Calculations on Mo3 O8 (Cmmm) with r2SCAN+U yield a volume of 13 A^3/atom.

With DFT (r2SCAN), we obtain for spinel Lu2MgS4 a volume of 23 A^3/atom. In the lab, it shows a volume of 23.44 Å³/atom (diffraction).